First-principles data

LiPbCl3 (Pnma) | r2SCAN | V/N: 23 Å3/atom
LaPdAs (P-6m2) | r2SCAN | average net Bader charge per La atom: 1.65 e | average net Bader charge per Pd atom: -0.69 e | average net Bader charge per As atom: -0.96 e
Pnma GeSe(100) on P42/mnm SnO2(101) | r²SCAN+rVV10 | work of interfacial separation: 0.72 J/m2 | shortest distance across the interface: 1.95 Å | interfacial dipole: -0.94 eV
CaVZnF6 (P312), biaxially strained by +1.2% in the (0001) plane | HSE06 | net spin moment: 0.3 μB per atom
CoPtO2 (R-3m) | r2SCAN | width of the photon-energy range with indefinite permittivity: 1.01 eV | chroma √(a*² + b*²): 3 | CIELAB lightness: 73 | colour coordinate a*: 3 | CIELAB b*: -1 | lowest plasma energy ħω_p over all polarisations: 0.12 eV
tetragonal bismuth oxyiodide (P4/nmm), evaluated at temperature T = 300 K | r²SCAN+rVV10 | wavenumber below which modes carry 50% of the heat in a polycrystal with 100 nm grains: 51 1/cm | wavenumber below which modes carry 90% of the heat in a polycrystal with 100 nm grains: 256 1/cm
K (potassium) (Im-3m), biaxially strained by -1% in the (001) plane | PBEsol | V/N: 70 Å3/atom [observed: unstrained K (Im-3m): volume 71.77 Å³/atom (66 K, diffraction)]
Zr3N2 (R-3m), +1.2% uniaxial deformation along [1-100] | PBEsol | lowest ω_opt(Γ) (< 0 if imaginary): 90.22 1/cm
TiCuGa (P63/mmc) | r2SCAN | plasma frequency ω_p: 3.44 eV | Fermi velocity v_F (rms): 3.26 ×10⁵ m/s | ρλ: 14.8 ×10⁻¹⁶ Ω m² | lowest free-carrier plasma energy: 2.37 eV | highest plasma frequency ω_p in any direction: 4.92 eV | resistivity–mean free path product along the best axis: 7.80 ×10⁻¹⁶ Ω m²
C6H10O5 (P21) | r²SCAN+rVV10 | CBM effective mass: 11.00 m_e
ScMo2O7F (P2/c), evaluated at temperature T = 300 K | r2SCAN | wavenumber below which modes carry 50% of the heat in a polycrystal with 100 nm grains: 103 1/cm | wavenumber below which modes carry 90% of the heat in a polycrystal with 100 nm grains: 410 1/cm
CuAl2Br8 (C2/m) | r²SCAN+U+rVV10 | ΔE_hull: 12 meV/atom | crystal density: 3.77 g/cm³
Tl6MnTaS8 (P-43m) | r²SCAN+rVV10 | computed bandgap energy: 0.1 eV
Cu2Nb8O21 (010) (C2/m), terminated by half a plane of Cu, with 6 O beneath, from the bulk band edges | HSE06 | surface ionization potential: 6.8 eV
Cu3Ag (P21/m) | r2SCAN (remark: metallic, and in good metals electrons carry most of the heat) | Pugh's ductility index (B/G): 4.86 | longitudinal sound velocity v_L: 4.30 km/s | transverse sound velocity: 1.73 km/s | average sound speed v_avg: 1.96 km/s | Debye temperature: 248 K | minimum phonon thermal conductivity: 0.78 W m⁻¹ K⁻¹
Zn3Sn (P-1) | r2SCAN | Zn-3d N(E_F) per eV per Zn atom: 0.007 | Sn-5s N(E_F) per eV per Sn atom: 0.043 | Sn-5p N(E_F) per eV per Sn atom: 0.38
TiVNb2S8 (P-3m1) | PBEsol+DMFT | largest lasting magnetic moment of any d shell in the paramagnetic regime: 1.027 Bohr magnetons | maximum instantaneous local moment of a d shell: 2.076 Bohr magnetons | QP mass enhancement: 1.541
Y4GaSnN (Cmcm) | r2SCAN | plasma frequency ω_p: 1.19 eV | Fermi velocity v_F (rms): 3.74 ×10⁵ m/s | ρλ: 143 ×10⁻¹⁶ Ω m² | lowest free-carrier plasma energy: 1.00 eV | highest plasma frequency ω_p in any direction: 1.49 eV | resistivity–mean free path product along the best axis: 105 ×10⁻¹⁶ Ω m²
Ta2Nb3In (P4/mmm) | r2SCAN | G: 55.3 GPa | E-modulus: 149 GPa | Poisson coefficient: 0.35 | crystal density: 11.3 g/cm³ | modulus of hydrostatic compression: 167 GPa | elastic anisotropy index Aᵁ: 0.13
Sr3Au4In2Ga2 (P-3m1) | r2SCAN | volume-specific absorption cross-section σ_abs/V of a small sphere in H₂O (400–700 nm): 25 μm²/μm³ | volume-specific absorption cross-section σ_abs/V of a small sphere in H₂O (700–1350 nm): 6.8 μm²/μm³
K3ClBr2 (P-3m1), under 2 GPa | HSE06 | computed lowest direct bandgap: 6.018 eV
Zr6AlSn2 (P-62m) | r2SCAN | shortest Zr–Al bond length: 2.74 Å | shortest Zr–Sn bond length: 2.97 Å
SrAgVO4 (P21/m) | r2SCAN | CBM effective mass: 1.50 m_e
K2TaAlO6 (Fm-3m), -3% uniaxial strain along [001] | HISS | V/N: 12 Å3/atom